First-principles data

Within DFT-r2SCAN, Ga2SbBi in I-42d, no. 122 is found to have a volume of 30.4 Å³ per atom. Within DFT-r2SCAN, WFe5Al4 in P4/mmm is found to have a volume of 12.7 Å³ per atom. 4H-BaMnO3 in P63/mmc, no. 194 was studied in r2SCAN+U, where its volume equals 12.7 Å³ per atom. In experiments on BaMnO3 (R-3m), the volume is 12.93 Å³/atom (diffraction). Within r2SCAN+rVV10, (NO2)SbF6 in Cmmm, no. 65 is found to have a volume of 12.9 Å³ per atom.